Calculated properties

[HSE] La5AsP4 (Immm): calculated direct gap E_g^dir = 0.45 eV, calculated SOC-corrected band gap = 0.00 eV
[r²SCAN] orthorhombic CeNiSnH (Pnma): size of the spin moment per cerium atom with spin-orbit interaction included = 0.86 Bohr magnetons
[HSE06+D3] monoclinic HAsTeO5 (P21/c): calculated band gap = 5.04 eV
[r²SCAN] rhombohedral ordered Sc0.4Ga0.2Al0.4N (R-3m): lowest ω_opt(Γ) (< 0 if imaginary) = 109.6 cm-1
[B3LYP] orthorhombic RbPSe6 (Pca21), on the r2SCAN+rVV10 structure (remark: it relaxed far from the starting structure): calculated band gap = 3.03 eV
[r2SCAN+rVV10] orthorhombic Cu2HgSnSe4 (Pmn21): density of states at the Fermi level = 0.006 per eV per atom
[GLLB-SC] B20 ruthenium monosilicide, +0.8% uniaxial strain along [110]: calculated band gap = 0.24 eV [expt.: unstrained RuSi (P213): band gap 0.31 eV (activated resistivity)]
[r2SCAN+rVV10] monoclinic YScBr6 (C2): electron effective mass m* = 2.40 m0
[optB88-vdW] tetragonal K2BaIrO4 (I-4m2): magnetic moment per atom = 0.00 μB per atom
[LDA] tetragonal Pb3Sn2SeTe4(110) surface (I4/mmm), 9.5 Å film: E_vac − E_CBM = 4.19 eV
[PET-OMAD-S+D3(BJ) (machine-learned potential)] rhombohedral HfSn2S6 (R-3): lowest ω_opt(Γ) (< 0 if imaginary) = 52.51 cm-1
[r2SCAN with HSE06 band edges] cubic carbon (Fd-3m), zinc interstitial defect: (+2/+1) defect level above the top of the valence band = 1.66 eV, (+2/+1) defect level below the bottom of the conduction band = 3.64 eV, (+1/0) defect level above the top of the valence band = 3.04 eV, (+1/0) defect level below the bottom of the conduction band = 2.26 eV, (0/-1) defect level above the top of the valence band = 3.66 eV, (0/-1) defect level below the bottom of the conduction band = 1.65 eV
[HSE] orthorhombic SrNiO2 (Cmcm): maximum local spin moment = 1.701 Bohr magnetons
[r2SCAN with HSE06 band edges] hexagonal LaHPo (P-6m2), vacant hydrogen site: (+1/0) defect level above the top of the valence band = 1.61 eV, (+1/0) defect level below the bottom of the conduction band = 0.62 eV
[HSE] tetragonal AgCuIn2Se4(100) surface (I-42m), 11.8 Å film: E_vac − E_CBM = 5.22 eV
[r2SCAN+rVV10] monoclinic C10H12BN3O2 (Pc): shortest H–O distance = 0.98 angstrom, shortest H–N distance = 1.03 angstrom, shortest C–H distance = 1.08 angstrom, shortest C–O distance = 1.23 angstrom, shortest C–N distance = 1.30 angstrom, first-neighbor distance r(C–C) = 1.39 angstrom
[r²SCAN] cubic SrAg4Bi (F-43m): reflectance at a wavelength of 450 nm = 53 %, reflectance at a wavelength of 550 nm = 59 %, reflectance at a wavelength of 633 nm = 61 %, reflectance at a wavelength of 650 nm = 61 %
[r²SCAN] tetragonal Y2Pd9Ag (P4/mmm): imaginary part of the interband dielectric function at 3 eV = 16, imaginary part of the interband dielectric function at 5 eV = 7.7
[r²SCAN] tetragonal Li2BeGeSe4 (I-4): lowest ω_opt(Γ) (< 0 if imaginary) = 80.39 cm-1, mean high-frequency relative permittivity = 5.475, long-wavelength refractive index n_∞ averaged over polarisation directions = 2.340, signed birefringence (n_ε − n_ω) = 0.096
[r2SCAN shifted to the HSE06 gap] MgCd2ZnO4 (Imma): index of refraction along a at a wavelength of 589 nm = 2.16, n (E ∥ b, λ = 589 nm) = 2.17, refractive index n in the crystallographic c direction at λ = 589 nm = 2.17
[r²SCAN] orthorhombic SrMg2WN4 (Pmn21): Sr phonon band center = 142 cm-1, Mg phonon band center = 308 cm-1, W phonon band center = 200 cm-1, N phonon band center = 524 cm-1
[r²SCAN] tetragonal ZrFeAl4 (P4/nmm): mean atomic volume = 15.8 Å³/atom
[r²SCAN] CsBa2NpO5 (Immm): magnetic moment per atom = 0.00 μB per atom
[r²SCAN] monoclinic Ca2AlOsO6 (P21/c): electron effective mass m* = 1.60 m0